IrPt3Si8 (space group Pm-3m) by vdW-DF2 (remark: without LO-TO splitting) => highest optical phonon frequency at Γ 361 1/cm
TaIrGa5 (space group P4/mmm) by PBEsol (remark: without LO-TO splitting) => highest optical phonon frequency at Γ 249 1/cm
Mg2V3O8 (space group C2/m) by MACE-MPA-0 (machine-learned potential) (remark: without LO-TO splitting) => highest optical phonon frequency at Γ 633 1/cm
YSc5WO12 (space group P1), biaxially strained by -1% in the (001) plane by PBEsol (remark: without LO-TO splitting) => highest optical phonon frequency at Γ 826 1/cm
Pt8NiPd (space group P4/m), biaxially strained by +0.8% in the (001) plane by r2SCAN (remark: without LO-TO splitting) => highest optical phonon frequency at Γ 196 1/cm
B5N3PAs (space group Imm2), +1.5% biaxial strain in the (100) plane by r2SCAN (remark: without LO-TO splitting) => highest optical phonon frequency at Γ 1018 1/cm
Cu2Sb-type MnAlGe, under 15 GPa pressure by PBEsol (remark: without LO-TO splitting) => highest optical phonon frequency at Γ 389 1/cm
LaYO3 (space group Imma) by r2SCAN (remark: has imaginary modes; without LO-TO splitting) => highest optical phonon frequency at Γ 638 1/cm
MgTe (space group F-43m) by r2SCAN+rVV10 (remark: without LO-TO splitting) => highest optical phonon frequency at Γ 242 1/cm; vs experimental value: MgTe (phase not stated): zone-centre TO phonon = 235 cm⁻¹ (300 K, Raman spectroscopy)
Cd3BeS4 (space group P-43m) by r2SCAN (remark: without LO-TO splitting) => highest optical phonon frequency at Γ 454 1/cm
KCuH2 (space group I-42d) by PBEsol (remark: without LO-TO splitting) => highest optical phonon frequency at Γ 1735 1/cm
SnPtO4 (space group Cmmm) by PBEsol (remark: without LO-TO splitting) => highest optical phonon frequency at Γ 769 1/cm
ThOs2Si2 (space group I4/mmm) by r2SCAN (remark: without LO-TO splitting) => highest optical phonon frequency at Γ 396 1/cm
SrRhF6 (space group R-3) by r2SCAN (remark: has imaginary modes; without LO-TO splitting) => highest optical phonon frequency at Γ 600 1/cm
moissanite-6H (SiC), under 2.5 GPa pressure by r2SCAN (remark: without LO-TO splitting) => highest optical phonon frequency at Γ 965 1/cm; vs experimental value: SiC (3-layer polytype, F-43m) at ambient pressure: highest zone-centre phonon = 795 cm⁻¹ (Raman)
BiScWO6 (space group P-31c) by r2SCAN (remark: has imaginary modes; without LO-TO splitting) => highest optical phonon frequency at Γ 787 1/cm
CuAuAl2S4 (space group I-42m) by r2SCAN (remark: without LO-TO splitting) => highest optical phonon frequency at Γ 442 1/cm
Ge3C (space group R-3m) by MACE-MPA-0 (machine-learned potential) (remark: without LO-TO splitting) => highest optical phonon frequency at Γ 505 1/cm
Zn2SSe (space group R3m) by r2SCAN (remark: without LO-TO splitting) => highest optical phonon frequency at Γ 301 1/cm
Sb2Se2Te (space group R-3m), shear strain of +1.5% between the [11-20] and [0001] directions by rVV10 (remark: without LO-TO splitting) => highest optical phonon frequency at Γ 178 1/cm
SrAu2GeSe4 (space group I222) by r2SCAN+rVV10 (remark: without LO-TO splitting) => highest optical phonon frequency at Γ 271 1/cm
Mg2H2O3 (space group P-3m1) by vdW-DF-cx (remark: without LO-TO splitting) => highest optical phonon frequency at Γ 3655 1/cm
inverse spinel NiFe2O4 (space group Imma) by r2SCAN+U (remark: without LO-TO splitting) => highest optical phonon frequency at Γ 701 1/cm; vs experimental value: NiFe2O4 (alloy, Fd-3m): highest zone-centre phonon = 705 cm⁻¹ (295 K, polarized Raman)
NaBaSF (space group P4/nmm) by PBEsol (remark: without LO-TO splitting) => highest optical phonon frequency at Γ 318 1/cm
Ti3Ir2CoAl3 (space group P-62m) by r2SCAN (remark: without LO-TO splitting) => highest optical phonon frequency at Γ 390 1/cm
K2AuSb (space group Cmcm) by r2SCAN+rVV10 (remark: without LO-TO splitting) => highest optical phonon frequency at Γ 183 1/cm
CsZnAs (space group P4/nmm) by PBEsol (remark: without LO-TO splitting) => highest optical phonon frequency at Γ 202 1/cm
Sm2ThS5 (space group Pnma) by r2SCAN (remark: without LO-TO splitting) => highest optical phonon frequency at Γ 346 1/cm
ZnInAlTe3Se (space group P1) by r2SCAN+rVV10 (remark: without LO-TO splitting) => highest optical phonon frequency at Γ 337 1/cm
Mg2ZnCdPt2O8 (space group Imm2) by PBE0 (remark: without LO-TO splitting) => highest optical phonon frequency at Γ 700 1/cm
ordered Sc0.5Al0.5N (space group Pmn21) by r2SCAN (remark: without LO-TO splitting) => highest optical phonon frequency at Γ 714 1/cm
Cs2SrOsO6 (space group Fm-3m) by PBEsol (remark: without LO-TO splitting) => highest optical phonon frequency at Γ 814 1/cm